{"compound": "triclinic In2CrSnCl6", "space_group": "P-1", "method": "r2SCAN+U+rVV10", "calculated energy band gap [eV]": 1.17}
{"compound": "tetragonal BiOBr", "space_group": "P4/nmm", "method": "rev-vdW-DF2", "calculated energy band gap [eV]": 2.13, "experiment": "optical gap = 2.64 eV (tetragonal matlockite)"}
{"compound": "tetragonal ordered Sc0.2Al0.8N", "space_group": "I-4m2", "system": "ε_[100] = -2.25%, uniaxial", "method": "DFT-PBEsol", "calculated energy band gap [eV]": 2.45, "experiment": "Sc0.2Al0.8N (wurtzite, P63mc): band gap = 5.4 eV (film, optical absorption)"}
{"compound": "chalcopyrite CuGaSe2", "system": "+2.25% isotropic strain within the (110) plane", "method": "HSEsol", "calculated energy band gap [eV]": 1.26, "experiment": "unstrained CuGaSe2 (I-42d): band gap = 1.7 eV (experimental value quoted from Samanta)"}
{"compound": "trigonal SrMgZn2Ge2", "space_group": "P-3m1", "method": "DFT-r2SCAN", "calculated energy band gap [eV]": 0.00}
{"compound": "moganite-type AlPO4", "method": "DFT-HSE06", "calculated energy band gap [eV]": 7.71, "experiment": "AlPO4 (phase not stated): optical gap = 8.1 eV"}
{"compound": "tetragonal POF", "space_group": "P4_12_12", "method": "DFT-HSE06", "calculated energy band gap [eV]": 3.72}
{"compound": "rhombohedral CoRh3As4S4", "space_group": "R3", "method": "HLE17", "calculated energy band gap [eV]": 0.83}
{"compound": "monoclinic ScCo3Si2", "space_group": "C2/m", "method": "DFT-r2SCAN", "calculated energy band gap [eV]": 0.00}
{"compound": "tetragonal TlTi8Sn7F48", "space_group": "P4/mmm", "method": "DFT-HSE06", "calculated energy band gap [eV]": 2.13}
{"compound": "monoclinic Cs2Na2USe4", "space_group": "C2/m", "method": "DFT-HSE06", "calculated energy band gap [eV]": 2.62}
{"compound": "rhombohedral MgGa2HfO6", "space_group": "R3", "system": "ε_[11-20] = -2.4%, uniaxial", "method": "DFT-HSE06", "calculated energy band gap [eV]": 5.45}
{"compound": "tetragonal RbMnBi", "space_group": "P4/nmm", "method": "DFT-HSE06", "calculated energy band gap [eV]": 1.09}
{"compound": "monoclinic MgIn2GeN4", "space_group": "Pm", "method": "mBEEF", "calculated energy band gap [eV]": 0.72}
{"compound": "rhombohedral Ga7P5Sb2", "space_group": "R3m", "method": "optB88-vdW", "calculated energy band gap [eV]": 0.00}
{"compound": "triclinic Sr4ZrPb3O12", "space_group": "P-1", "method": "DFT-HSE06", "calculated energy band gap [eV]": 2.29}
{"compound": "triclinic Ni3(AsO4)2", "space_group": "P-1", "method": "DFT-HSE06", "calculated energy band gap [eV]": 4.10}
{"compound": "trigonal MoReS3Se", "space_group": "P3m1", "system": "pressure: 6 GPa", "method": "DFT (LDA)", "calculated energy band gap [eV]": 0.00}
{"compound": "triclinic Mn2NiZn9", "space_group": "P-1", "method": "DFT-r2SCAN", "calculated energy band gap [eV]": 0.00}
{"compound": "monoclinic Cs2Hg2Br2I3Cl", "space_group": "Pm", "system": "ε = +1.6% along [001], all other strain components zero", "method": "r2SCAN+D3(BJ)", "remark": "doubtful: the cell may not be fully relaxed", "calculated energy band gap [eV]": 2.48}
{"compound": "monoclinic Ca3CuIrO6", "space_group": "C2/c", "method": "DFT-HSE06", "calculated energy band gap [eV]": 1.59}
{"compound": "TaNb3Se2", "space_group": "P4mm", "method": "HSE06+D3(BJ)", "calculated energy band gap [eV]": 0.00}
{"compound": "tetragonal Mo4PdSi5", "space_group": "P4/mmm", "method": "DFT-HSE06", "calculated energy band gap [eV]": 0.00}
{"compound": "orthorhombic CaZn2F6", "space_group": "Pnma", "method": "DFT-r2SCAN", "calculated energy band gap [eV]": 5.15}